First-principles data

## NiO (nickel oxide) (space group R-3m, #166), +1.5% uniaxial strain along [1-100], other dimensions held
HSE06 results
remark: doubtful: the k-points may have missed a band edge, or a crossing of bands
calculated band gap: 4.65 eV
observed: unstrained NiO (R-3m): band gap 3.5 eV (4 K, optical reflectivity)

## Cd2OS (space group Pnma, #62)
HSE06 results
calculated band gap: 1.14 eV

## Co2Pt2Mo3Ta (space group Fmm2, #42)
rMS-RPBEl results
calculated band gap: 0.00 eV

## In4As3P (space group Pmm2, #25)
GW (G0W0 from r2SCAN) results
calculated band gap: 0.57 eV